Compound & Space group & Case & Functional & Remark & Result & experiment \\
\hline
PbHg₂I₃Cl₃ & No. 146 & - & r²SCAN+rVV10 & - & D_calc 6.29 g/cm3; energy relative to competing phases 113 meV atom⁻¹; energy of cohesion 2.11 eV/atom & - \\
tetragonal platinous sulfide & - & - & PET-OMAD-S (machine-learned potential) & - & heat of formation -0.47 eV/atom & formation enthalpy -81.6 kJ/mol (cooperite) \\
Ni₃Sb₄O₆F₆ & No. 217 & - & r2SCAN & - & D_calc 5.48 g/cm3; energy relative to competing phases -28 meV atom⁻¹; energy of cohesion 4.28 eV/atom & density 5.501 g/cm³ (cubic, X-ray density) \\
VCo₅Pt₂ & No. 38 & compare: mixture & LDA & - & computed Eg (LDA) 0.00 eV & - \\
Pm3AgSnS7 & P63 & - & r2SCAN & - & volume 22.8 Å³/atom & - \\
Rb₂IrN₂ & No. 164 & - & r2SCAN & - & D_calc 5.20 g/cm3; energy of cohesion 3.74 eV/atom; N(EF) 0.19 per eV per atom & - \\
Na₂Al₂O(BO₃)₂ & No. 163 & - & r²SCAN+rVV10 & - & heat of formation -2.80 eV/atom & - \\
CsK₂P & No. 225 & - & r2SCAN & - & D_calc 3.01 g/cm3; energy relative to competing phases 18 meV atom⁻¹; energy of cohesion 1.76 eV/atom & - \\
wurtzite aluminium arsenide & No. 186 & - & LDA & doubtful & CBM effective mass 0.31 m_e & AlAs (zincblende, F-43m): electron mass 0.35 m_e (300 K) \\
divanadium pentoxide & No. 15 & in the Nb₂O₅ lattice & PBE & - & computed Eg (direct) 2.210 eV & unstrained V2O5 (Pmmn): smallest direct gap 2.3 eV (powder, diffuse reflectance) \\
BeHBO3 & P21 & - & PBE & - & computed band gap Eg 6.51 eV & - \\
marcasite-type FeSe2 & Pnnm & -1% uniaxial strain along [001] & HSEsol & - & computed band gap Eg 1.41 eV & unstrained FeSe2 (Pnnm): band gap 0.9 eV \\